## ThSe3 in P21/m
r2SCAN+rVV10 results
calculated energy gap: 1.48 eV

## CrCuBaSe₃ in P2₁/m, at T = 300 K
r2SCAN results
cubic anharmonic force as a percentage of the harmonic force at classical thermal displacements: 20
Γ_4ph as a percentage of Γ_total for heat-carrying phonons: 7
off-diagonal contribution to lattice thermal conductivity in percent: 6

## CaGeTe2 in R-3m, at 4 GPa
HSE06 results
calculated energy gap: 2.01 eV

## Hf2N2Se in Immm, (100) surface, 7.1 Å film
HSE06 results
surface ionization potential: 4.49 eV

## CrV₂Ti in Fm-3m
PBEsol results
volume: 13.1 Å³ per atom

## Zn₅SeS₄ in I-4m2, Se-on-Zn antisite, Wyckoff position 4e at (0, 0, 0.2)
DD-RSH-CAM results
transition level ε(+/2+) measured from the VBM: 0.66 eV
transition level ε(+/2+) measured down from the CBM: 3.05 eV
transition level ε(0/+) measured from the VBM: 1.05 eV
transition level ε(0/+) measured down from the CBM: 2.66 eV
transition level ε(-/0) measured from the VBM: 2.49 eV
transition level ε(-/0) measured down from the CBM: 1.21 eV

## TaV4Sb4 in I4/m
r2SCAN results
Ta 5d partial density of states at the Fermi level per eV per Ta atom: 0.28
V 3d partial density of states at the Fermi level per eV per V atom: 0.66
Sb 5s partial density of states at the Fermi level per eV per Sb atom: 0.013
Sb 5p partial density of states at the Fermi level per eV per Sb atom: 0.11

## Pm₂RbF₇ in Cmmm
r2SCAN results
volume: 19.0 Å³ per atom

## Ba2AgSi3 in Fddd, Ag vacancy, in the growth that favours it most
r2SCAN with HSE06 band edges results
formation energy (EF = Eg/2): 0.44 eV

## Ge5As2Te8 in P-3m1
r2SCAN+rVV10 results
relative change in cell parameter a (%) for a relative volume change of 1%: 0.22
per cent change in c-axis length for a unit-cell volume change of 1 per cent: 0.56

## In₆Se₇ in P2₁/m
Boltzmann equation in r2SCAN+rVV10 results
coherence fraction κC/(κP + κC) at 300 K from r2SCAN BTE calculations: 42.27 %
average phonon broadening relative to mode frequency at 300 K from the BTE with the r2SCAN functional: 5.65 %

## CsAlTe3 in P21/c
r2SCAN+rVV10 results
E above hull: 8 meV/atom
cohesive energy per atom: 3.20 eV/atom
calculated density: 4.59 g cm⁻³
formation energy with SOC: -0.785 eV/atom

## In₂Se₂S in P6₁
r2SCAN, from the elastic constants results
polycrystalline longitudinal sound velocity: 2.99 km s⁻¹
shear-wave speed in the polycrystal: 1.66 km s⁻¹
Debye temperature θD calculated from elastic constants: 180 K

## TiMg₂Sc₂ in I4/mmm
r2SCAN results
remark: The state that began with all its spins parallel has lost its moments, and lies 107 meV per spin above this order in r2SCAN, which is far less than parallel spins do in the model. So its spins don't follow the model, and none of these values can be relied on
T_ord (mean field): 865 K
paramagnetic Curie–Weiss temperature: -871 K
magnon band width: 395 meV
maximum magnon velocity v_max: 130 km s⁻¹

## t-zirconium(IV) oxide
r2SCAN results
αV/3 at 300 K: 10.7 ppm/°C
mean αL (300–1000 K): 11.9 ppm/°C
mean linear CTE at 300 K (full QHA): 11.6 ppm/°C
Gruneisen constant at 300 K: 2.03
thermal pressure coefficient at 300 K: 5.6 MPa/K
zero-point lattice expansion ΔV/V: 0.72 % of volume
expt.: linear thermal expansion coefficient 10 10⁻⁶/K (tetragonal (Y-TZP), ceramic, yttria-stabilised)

## PtNi₂Ti in P4/mmm
PBEsol results
remark: without LO-TO splitting
highest Γ-point phonon frequency: 245 cm-1

## HgGeSb₂ in I-42d
r2SCAN+rVV10 results
volume: 31.0 Å³ per atom

## indium orthoniobate (InNbO₄) in Cmcm
PBEsol results
volume: 14.8 Å³ per atom
expt.: InNbO4 (P2/c): volume 11.96 Å³/atom (diffraction)

## sodium tetraphenylboron (C₂₄H₂₀BNa) in I-42m
r2SCAN+rVV10 results
E above hull: 142 meV/atom
cohesive energy per atom: 5.22 eV/atom
calculated density: 1.24 g cm⁻³

## AgCuNa₄P₂ in C2/m
r2SCAN results
volume: 20.4 Å³ per atom

## Ba3InRhO6 in R-3c
r2SCAN results
number of 5p electrons per barium atom in filled states: 5.8
mean energy of the filled barium 5p states measured from the valence band edge: -11.83 eV
number of 5s electrons per indium atom in filled states: 0.6
mean energy of the filled indium 5s states measured from the valence band edge: -5.52 eV
number of 5p electrons per indium atom in filled states: 0.8
mean energy of the filled indium 5p states measured from the valence band edge: -3.64 eV

## I4/mmm Bi2O2Te(101) on P-6m2 InSe(0001)
r2SCAN+rVV10 results
work of separation W_sep: 0.28 J/m2
smallest cross-interface atomic separation: 3.41 Å

## Ba₂SbAsO₇ in Imma
DD-RSH-CAM results
calculated energy gap: 3.96 eV

## Cu₄Y₂GeSi₃ in P-4m2
r2SCAN results
unscreened Drude plasma energy: 4.96 eV
smallest eigenvalue of the unscreened plasma frequency tensor: 4.54 eV
lowest volume plasmon energy Ep: 15.96 eV
fraction of incident sunlight absorbed by an opaque specimen: 42 %
luminous transmittance T_lum for a 10 nm thin film: 23 %
spectral width of the hyperbolic regime: 0.00 eV